First-principles data

Compound  Symmetry  System  experimental value  Functional  Remark  Result
gallium aluminum arsenide GaAl3As4  P-43m  (110) facet, terminated by GaAlAs2 over Al2As2 and, on the other side, terminated by Al2As2 over GaAlAs2  -  r2SCAN  -  averaged surface energy E_surf 0.82 J/m^2; empty surface state depth below EC 0.18 eV; directionally averaged mean tensile surface stress f 0.6 N/m
actinium aluminum oxide AcAlO3  Pm-3m  -  -  r2SCAN  -  calculated electronic band gap 4.7 eV
TlBaCaY(C2O4)4·8H2O  I-4  -  -  r2SCAN+rVV10  -  K0 30 GPa
Ge3SeS2  P21/m  v_Ge defect, 2e position (0.26, 0.25, 0.49), grown under conditions most conducive to this defect  -  r2SCAN+rVV10 with HSE06 band edges  -  formation energy with the Fermi level at midgap -0.52 eV
Cs2LiSb  F-43m  -  -  r2SCAN+D3(BJ)  -  mean atomic volume 38 Å³/atom
Ca6Si2O  Fm-3m  -  -  r2SCAN shifted to the HSE06 gap  -  coefficient of direct absorption for 589 nm light 38 per μm; ideal solar cell efficiency η (thickness L = 0.5 μm, direct absorption) 22.4 %
β-AgBiSe2(10-11) surface  -  terminated by half a layer of Ag over Se, from the bulk band edges  -  HSE06  -  E_vac − E_CBM 4.5 eV
titanium sulfide Ti7S12  P-1  -  -  r2SCAN  -  plasma frequency ωp 1.83 eV; RMS Fermi velocity 2.34 ×10⁵ m/s; resistivity–mean free path product (ρλ) 36.6 ×10⁻¹⁶ Ω m²; minimum plasma frequency 0.59 eV; maximum plasma energy ħω_p 2.56 eV; product of bulk resistivity and mean free path (ρ0λ) along the optimal axis 19.5 ×10⁻¹⁶ Ω m²
manganese tin selenide Mn3Sn2Se2  R-3m  119Sn Mössbauer spectroscopy  -  r2SCAN  -  average isomer shift relative to CaSnO3 or SnO2 2.47 mm/s
silver zinc indium selenide AgZnInSe3  Cm  CB electrons  -  HSE06 + SOC  -  largest ratio of power factor to scattering time at 300 K 1.3 ×10¹⁰ W/(m K² s); largest ratio of power factor to scattering time at 600 K 3.5 ×10¹⁰ W/(m K² s); largest ratio of power factor to scattering time at 900 K 6.4 ×10¹⁰ W/(m K² s)
thallium plutonium titanium sulfide Tl2Pu2TiS6  C2/m  -  -  r2SCAN+rVV10  -  total magnetic moment per atom 0.9 μB/atom
SrLaCuS3  Pnma  (100) surface  -  r2SCAN  -  γ_surf 0.8 J/m^2
Hf3O3N2  Cm  Hf_i defect, in the growth limit that most favours this defect  -  r2SCAN with HSE06 band edges  -  E_form at the VBM (q = -2) 11.95 eV
manganese phosphide Mn2P  P4/nmm  -  Mn2P (P-62m): band gap 0 eV (a metal, no gap)  r2SCAN  -  calculated electronic band gap 0.0 eV
YGa2BO6  C2/c  holes  -  HSE06 + SOC  -  Seebeck coefficient S at T = 600 K and doping concentration 1e+18 cm⁻³ 776 μV/K; Seebeck coefficient S at T = 600 K and doping concentration 1e+19 cm⁻³ 578 μV/K; Seebeck coefficient S at T = 600 K and doping concentration 1e+20 cm⁻³ 382 μV/K; Seebeck coefficient S at T = 600 K and doping concentration 1e+21 cm⁻³ 197 μV/K
lithium gallium bromide LiGaBr4  P21/c  -  -  r2SCAN+rVV10  -  vibrational free energy at 50 K 24 meV atom⁻¹; vibrational free energy at 100 K 17 meV atom⁻¹; vibrational free energy at 200 K -10 meV atom⁻¹; vibrational free energy at 298 K -49 meV atom⁻¹; vibrational free energy at 600 K -210 meV atom⁻¹; vibrational free energy at 1000 K -482 meV atom⁻¹
CoSc2VN4  Cmcm  -  -  r2SCAN  -  theoretical density 5.22 g/cc; decomposition energy (negative if stable) 322 meV atom⁻¹; cohesion energy 5.68 eV per atom; DOS at EF 0.28 per eV per atom
Ag3RuI2F6  C2/m  -  -  r2SCAN  -  molecular-field ordering temperature 11 K; Weiss temperature -17 K; magnon energy bandwidth 2.5 meV; largest spin-wave velocity 2.2 km/s
ZnSc2Se4  Fd-3m  electrons  -  r2SCAN + SOC  The undoped crystal's own electrons and holes change the coefficient by 10 μV/K or more up to 10¹⁸ per cm³ at 600 K and up to 10¹⁹ at 900 K, and the second set's often at heavier doping and lower temperature too. Those values hang on the gap, and on giving electrons and holes the same relaxation time. r2SCAN usually makes a gap too narrow. HSE06 gives these bands a gap of 0.85 eV  Seebeck coefficient S at T = 900 K and doping concentration 1e+18 cm⁻³ -110 μV/K; Seebeck coefficient S at T = 900 K and doping concentration 1e+19 cm⁻³ -222 μV/K; Seebeck coefficient S at T = 900 K and doping concentration 1e+20 cm⁻³ -117 μV/K
V-Co-Rh compound V4CoRh4  I4/mmm  -  -  r2SCAN  -  log-log slope of magnetic moment versus volume 6.93; inverse volume compressibility 219 GPa
Sr-Pd-Au compound Sr6PdAu2  Pnnm  -  -  r2SCAN  -  single-crystal elastic constant C44 9.7 GPa; single-crystal elastic constant C55 8.6 GPa; single-crystal elastic constant C66 7.5 GPa
AlSnSbO6  P-31c  Al_Sn defect, in the growth limit that most favours this defect  -  r2SCAN with HSE06 band edges  further charges may be stable  formation energy with the Fermi level at midgap 2.03 eV
orthorhombic Gd2TiO5  -  neutral v_O defect, 4c site (0.27, 0.25, 0.38), under O-rich conditions  -  r2SCAN  -  E_f (unrelaxed) 6.11 eV; change in total magnetic moment 0.0 Bohr magnetons
scandium nickel boride ScNiB4  Pbam  -  -  r2SCAN  -  reflectance trough wavelength 510 nm; reflectivity at the bottom of the spectral dip 38 %